formula  symmetry  case  functional  remark  result  observed
Sc2O3  R-3c  -  r²SCAN  -  volumetric mass density 3.92 g cm⁻³; cohesion energy 7.14 eV/atom  Sc2O3 (Ia-3): density 3.86 g/cm³ (calculated theoretical (pore-free) density), cohesive energy 7.07 eV per atom (heats of formation)
AlCa$_{2}$Pd$_{3}$  R-3m, no. 166  -  phonons alone in r2SCAN, at 300 K  -  r2SCAN electron mean free path at 300 K 11.9 nm  -
CaS$_{2}$Sn  Pmmn, no. 59  -  vdW-DF-cx  -  volumetric mass density 3.92 g cm⁻³  -
Be$_{2}$F$_{6}$Mn  I-42m, no. 121  -  r2SCAN+U  -  volumetric mass density 1.61 g cm⁻³; formation energy ΔE$_{cp}$ relative to the most competing phases 84 meV per atom  -
beta-Mg$_{2}$Si  -  -3% uniaxial strain along [001]  PW91  -  E$_{strained}$ − E$_{unstrained}$ 6.836 meV per atom; longitudinal stress in uniaxial tension (+) or compression (−) -3.409 GPa  -
antifluorite K$_{2}$Te  -  -  GLLB-SC  -  electron effective mass 0.37 m₀  -
InSn  Cmme, no. 67  -  PBE  without LO-TO splitting  highest optical phonon frequency at Γ 83 cm⁻¹  -
BaZnSi  P63/mmc  -  r2SCAN, from the Fermi surface  -  mean plasma frequency 2.05 eV  -
K$_{2}$Te$_{3}$  Immm, no. 71  -  an independent-particle absorption spectrum (r2SCAN+rVV10, shifted to HSE06's gap)  -  589 nm birefringence 7.529; calculated absorption onset relative to the band gap 0.47 eV  -
KLaTe$_{2}$  R-3m, no. 166  -  WC  -  calculated E$_{g}$ (direct) 2.040 eV  -
TlBi(AsO4)2  I-4m2  -  r2SCAN+rVV10  -  volumetric mass density 7.05 g cm⁻³; formation energy ΔE$_{cp}$ relative to the most competing phases 50 meV per atom; cohesion energy 4.12 eV/atom  -
CrGeZr  Pnma, no. 62  -  r²SCAN  -  ΔH$_{f}$ -0.58 eV/atom  -
La$_{4}$Pt$_{3}$  I-43d, no. 220  -  r2SCAN, from the Fermi surface  -  mean plasma frequency 1.99 eV  -
hcp Ru  P63/mmc  at 6 GPa  LDA  -  frequency of the lowest Γ-point optical mode (negative values denote imaginary frequencies) 204.3 cm⁻¹  -
Li2MnFe2O5  P1  -  r²SCAN  -  volumetric mass density 3.87 g cm⁻³; cohesion energy 4.90 eV/atom  -
Br$_{6}$Na$_{2}$Te  P-31m, no. 162  -  HSEsol  -  calculated E$_{gap}$ 2.99 eV  -
Ge$_{3}$O$_{8}$Si  Immm, no. 71  -  rigid-ion Morse (force field)  -  energy of mixing ΔE$_{mix}$ (reference states: GeO$_{2}$ and SiO$_{2}$, both in space group P42/mnm) 12.64 meV per atom  -
B$_{2}$KNbO$_{6}$  Cm, no. 8  -  optB86b-vdW  -  V/N 13.9 A^3/atom  -
B$_{2}$Hf$_{2}$O$_{7}$  Immm, no. 71  -  PBE  -  ΔH$_{f}$ -2.83 eV/atom  -
CoO2  -  sheet, two layers, parallel, O over O  LDA+U  -  largest atomic spin magnetic moment 1.074 μB; binding energy per unit area between the two layers 0.080 J/m2  -
ZnAl2O4 spinel  Fd-3m  at 3 GPa  PET-OMat-S (machine-learned potential)  -  V/N 9.6 A^3/atom  ZnAl2O4 (Fd-3m) at ambient pressure: volume 9.44 Å³/atom (diffraction)
pyrite-type MnSe2  Pa-3  -  r²SCAN  -  maximum local magnetic moment 4.35 μB; net magnetization 0.00 T; energy gain of the FM state over the most stable alternative spin configuration -111 meV per magnetic atom  ordered moment 5 μB (pyrite, for Mn); MnSe2 (P-3m1): saturation moment per atom 1.3 μB (monolayer, film, approximate, MBE-grown on GaSe-seeded GaAs)
WVN2  P-6m2  -  r²SCAN  -  near-Fermi-level density of states (DOS, window half-width ≈ 0.2 eV) 0.485 states/eV per atom; ⟨v$_{F}$⟩ 4.363 10⁵ m/s; VRH shear modulus G 239.2 GPa; E$_{Hill}$ 590.2 GPa; stiffness matrix element C11 693.6 GPa; stiffness matrix element C12 176.1 GPa  -
PbFCl-type BaClH  -  -  r²SCAN  -  volumetric mass density 4.12 g cm⁻³; formation energy ΔE$_{cp}$ relative to the most competing phases -42 meV per atom; cohesion energy 3.75 eV/atom  density 4.15 g/cm³ (PbFCl type)